crystal, symmetry, system, method, remark, result, lab value
tetragonal N2Rb, I4/mmm, in the unit cell of RbO2, MACE-MPA-0 (machine-learned potential), -, shear modulus (VRH average) 11.90 GPa; Young's modulus E in the Hill approximation 32.05 GPa; c11 47.81 GPa; c12 38.54 GPa; c13 6.25 GPa; c33 121.7 GPa, -
Cs2AgGeCl5, C2/m, -, DFT-r2SCAN, -, minimum energy separation to the next conduction band for states near the CBM 0.72 eV; smallest energy separation to the next band among states near the valence band maximum 0.01 eV; energy of the lowest opposite-spin conduction state above the conduction band minimum 0.00 eV; magnitude of the exchange splitting of the valence band edge 0.00 eV, -
MgZnSe2, P3m1, -, DFT-PBEsol, -, lattice constant a 4.085 Å; c-axis lattice parameter 6.712 Å; density ρ 4.238 g/cm3; ⟨d_NN⟩ 2.475 Å; shortest Zn–neighbor distance in the first coordination shell 2.443 Å; first-shell Zn bond distance (max.) 2.483 Å, -
tetragonal Mo3Ta, P4/mmm, -, revPBE, -, mean carrier speed at the Fermi energy 6.798 10⁵ m/s, -
alpha-diplatinum silicide, -, -, PW91, -, calculated electronic band gap 0.00 eV, -
tetragonal osmium dioxide, P42/mnm, -, DFT-PBEsol, -, electrical resistivity at 300 K 30.3 micro-ohm cm, "resistivity = 60 μΩ cm (single crystal, 300 K, approximate)"
trigonal MoS4W, P-3m1, "(0001) biaxial strain, ε = -0.5%", PBE+D3(BJ), -, static dielectric constant 12.2, -
trigonal HgSTeZn, P3m1, "neutral vacant tellurium site, 36-atom supercell, referenced to the pure elements", r2SCAN+D3(BJ), doubtful: it includes the strain energy of another functional's geometry, defect formation energy 2.03 eV, -
cubic Ba2O6UV, Fm-3m, -, DFT-r2SCAN, -, calculated direct gap E_g^dir 0.68 eV, -
TlCuSe, P4/nmm, -, DFT-r2SCAN, -, net magnetic moment μ 0.00 μB/atom, -
rhombohedral AgCu3S5, R3m, -, derived from the RPA on formation and cohesion (on PBEsol's orbitals), -, RPA formation energy per S atom -0.22 eV, -
perovskite potassium tantalate, -, -, DFT-PBE, -, calculated electronic band gap 2.15 eV, "band gap = 3.57 eV (cubic perovskite, electroreflectance)"
c-boron phosphide, -, [110] axis strained uniaxially by -1.5%, DFT-PBEsol, -, softest optical mode frequency at q = 0 (negative if unstable) 811.4 1/cm; isotropic average of the lattice thermal conductivity tensor at 300 K 535.8 W/m·K; average lattice thermal conductivity of the isotopically pure crystal at 300 K 604.2 W/m·K, "unstrained BP (cubic, F-43m): thermal conductivity = 500 W/(m K) (298 K)"
GaCr(BO3)2, R-3, "u: 7.0, double counting: following, kelvin: 600", "PBEsol+DMFT at 600 K with U = 7 eV, paramagnetic", -, maximum single-axis long-lived local moment of the paramagnetic phase from DMFT 3.0 μ_B; highest DMFT-calculated instantaneous local moment along the quantization axis 3.10 μ_B, -
AlCrF6, R-3, "double counting: following, kelvin: 600", "PBEsol+DMFT at 600 K, paramagnetic", -, DMFT band gap in the paramagnetic phase 4.8 eV; maximum single-axis long-lived local moment of the paramagnetic phase from DMFT 2.9 μ_B; highest DMFT-calculated instantaneous local moment along the quantization axis 3.03 μ_B, -
monoclinic Pt2Te3, P21/m, -, optB86b-vdW, -, V/N 23.8 Å3/atom, Pt2Te3 (R-3m): volume = 23.54 Å³/atom (diffraction)
monoclinic B4IrNb4, C2/m, -, DFT-PBE, -, density ρ 9.44 g/cm3; energy relative to competing phases 29 meV atom⁻¹; cohesive energy per atom 7.44 eV/atom; DOS at the Fermi level 0.35 per eV per atom, -
cubic CdLiPd2, Fm-3m, -, DFT-r2SCAN, -, V/N 15.4 Å3/atom, -
tetragonal FeIr3, P4/mmm, -, DFT-r2SCAN, -, calculated electronic band gap 0.00 eV, -
Ba2NCl, R-3m, -, vdW-DF2, -, calculated electronic band gap 1.36 eV, -
NaCl-type calcium sulfide, -, at p = 1 GPa, DFT (LDA), -, one-third of the trace of the high-frequency dielectric tensor 5.442; orientationally averaged refractive index in the long-wavelength limit 2.333; n_e − n_o 0.000, -
tetragonal LuPt2Si2, I4/mmm, -, DFT-r2SCAN, -, ΔH_f -1.02 eV/atom, -
tetragonal CaF8HfLi2, I-4, -, DFT-HSE06, -, calculated direct gap E_g^dir 9.51 eV; density ρ 4.63 g/cm3; energy relative to competing phases -11 meV atom⁻¹, -
hexagonal AuLuO2, P63/mmc, -, DFT-HSE06, -, calculated electronic band gap 3.58 eV, -
rhombohedral K2Mn2Mo3O12, R3m, -, "a learned potential, on a structure that the potential relaxed and DFT didn't", -, "volume after relaxation with a machine-learning interatomic potential instead of DFT 15.97 Å3/atom; formation energy from a machine-learning potential on its own relaxed structure without DFT relaxation -2.104 eV/atom; energy relative to competing phases from a machine-learning potential, on a geometry optimized with the potential but not with DFT 59 meV atom⁻¹", -
hexagonal close-packed yttrium, -, -, DFT-PBE, -, softest optical mode frequency at q = 0 (negative if unstable) 87.39 1/cm, -
Fe2(AsO4)Cl, I41/a, -, r2SCAN+U, -, density ρ 4.12 g/cm3; energy relative to competing phases 95 meV atom⁻¹, -
K3HTe, Pm-3m, -, DFT-r2SCAN, -, density ρ 2.68 g/cm3; energy relative to competing phases -20 meV atom⁻¹; cohesive energy per atom 2.30 eV/atom, -
CsCl-type LaAg, Pm-3m, -, DFT-PBEsol, -, "N(E) within ~0.2 eV of E_F 1.065 states/eV per atom; mean carrier speed at the Fermi energy 4.676 10⁵ m/s; Drude ħω_p (rms average over x, y and z) 5.210 eV; ⟨ρλ⟩ (orientational average) 10.13 10⁻¹⁶ Ω m²", -
rock salt strontium oxide, Fm-3m, -, HSE06@PBE, -, calculated minimum direct band gap 5.082 eV, "smallest direct gap = 5.79 eV (NaCl structure, 2 K, at X)"
tetragonal La3N6Nb2, I4/mmm, -, DFT-PBE, -, density ρ 6.77 g/cm3; energy relative to competing phases -183 meV atom⁻¹; cohesive energy per atom 6.63 eV/atom; DOS at the Fermi level 0.20 per eV per atom, -
GaAlSb2, P-4m2, -, PET-OMat-S+D3(BJ) (machine-learned potential), -, isotropic average of the lattice thermal conductivity tensor at 300 K 32.31 W/m·K; phonon thermal conductivity perpendicular to the c-axis at 300 K 32.92 W/m·K; κ_L along the c axis at 300 K 31.10 W/m·K; average lattice thermal conductivity of the isotopically pure crystal at 300 K 32.99 W/m·K, -